formula & symmetry & functional & remark & result & measured \\
\hline
Ti₃Ta₅V₁₆ & P4̄3m, no. 215 & DFT (r2SCAN) & the magnetic order is undecided & largest site-resolved magnetic moment 0.20 μ_B; saturation magnetization 0.15 T; magnitude of the spin polarisation P at the Fermi energy 33 %; ferromagnetic stabilization energy relative to the lowest competing magnetic order 2 meV per magnetic atom & - \\
Tl₂MnCrCl₆ & P2₁/c, no. 14 & r2SCAN+U & the magnetic order is undecided & largest site-resolved magnetic moment 4.43 μ_B; saturation magnetization 0.41 T; ferromagnetic stabilization energy relative to the lowest competing magnetic order 0.0 meV per magnetic atom & - \\
Na₂FeAuAs₂ & P4̄m2, no. 115 & DFT (r2SCAN) & - & largest site-resolved magnetic moment 3.31 μ_B; saturation magnetization 0.00 T; ferromagnetic stabilization energy relative to the lowest competing magnetic order -249 meV per magnetic atom & - \\
Cs₂FeF₅ & P4/mmm, no. 123 & r2SCAN+U & - & largest site-resolved magnetic moment 4.05 μ_B; saturation magnetization 0.00 T; ferromagnetic stabilization energy relative to the lowest competing magnetic order -46 meV per magnetic atom & - \\
KTiCl₃ & Pnma, no. 62 & r2SCAN+rVV10 & - & largest site-resolved magnetic moment 1.36 μ_B; saturation magnetization 0.00 T & - \\
Fe3Si & Pm-3m & DFT (r2SCAN) & - & largest site-resolved magnetic moment 2.65 μ_B; saturation magnetization 1.90 T; magnitude of the spin polarisation P at the Fermi energy 5 %; ferromagnetic stabilization energy relative to the lowest competing magnetic order 131 meV per magnetic atom & Fe3Si (DO3 ordered, Fm-3m): ordered moment 1.35 μB (for Fe, polarized neutron diffraction); Fe3Si (Fm-3m): saturation magnetisation 1.24 T \\
Co₄Ni₃Pt & R3̄m, no. 166 & DFT (r2SCAN) & - & largest site-resolved magnetic moment 2.02 μ_B; saturation magnetization 1.28 T; magnitude of the spin polarisation P at the Fermi energy 65 %; ferromagnetic stabilization energy relative to the lowest competing magnetic order 107.4 meV per magnetic atom & - \\
CsMnVO₄ & R3̄m, no. 166 & r2SCAN+U & - & largest site-resolved magnetic moment 3.92 μ_B; saturation magnetization 0.00 T; ferromagnetic stabilization energy relative to the lowest competing magnetic order -24 meV per magnetic atom & - \\
Fe3Sn & Pm-3m & DFT (PBE) & - & largest site-resolved magnetic moment 2.41 μ_B; saturation magnetization 1.47 T; magnitude of the spin polarisation P at the Fermi energy 12 %; ferromagnetic stabilization energy relative to the lowest competing magnetic order 116 meV per magnetic atom & Fe3Sn (P63/mmc): ordered moment 2.27 μB (single crystal, for Fe, 2 K, SQUID saturation magnetisation per Fe), saturation magnetisation 1.48 T (300 K) \\
MgMn₂Rh₃O₈ & R3̄m, no. 166 & DFT (r2SCAN) & - & largest site-resolved magnetic moment 3.79 μ_B; saturation magnetization 0.00 T; magnitude of the spin polarisation P at the Fermi energy 0.0 %; ferromagnetic stabilization energy relative to the lowest competing magnetic order -11 meV per magnetic atom & - \\
CrOsO₄ & Pnc2, no. 30 & DFT (r2SCAN) & - & largest site-resolved magnetic moment 2.25 μ_B; saturation magnetization 0.00 T & - \\
LaScSb & I4/mmm, no. 139 & DFT (r2SCAN) & - & largest site-resolved magnetic moment 0.66 μ_B; saturation magnetization 0.24 T; magnitude of the spin polarisation P at the Fermi energy 28 %; ferromagnetic stabilization energy relative to the lowest competing magnetic order 7 meV per magnetic atom & - \\